crystal & symmetry & system & measured & method & calculated band gap [eV] \\
\hline
tetragonal Tl2HgSnSe4 & I-42m & - & band gap = 1.26 eV & HSE & 1.13 \\
triclinic SrAg2SiSeS3 & P1 & - & - & r²SCAN & 1.00 \\
triclinic RuCo3NiAg3 & P1 & ordered P1 structure with 53% unlike-atom pairs & - & HSE & 0.00 \\
tetragonal LiIn2SbS2 & I-4m2 & in the unit cell of LiIn2AsS2 & - & HSE12 & 0.94 \\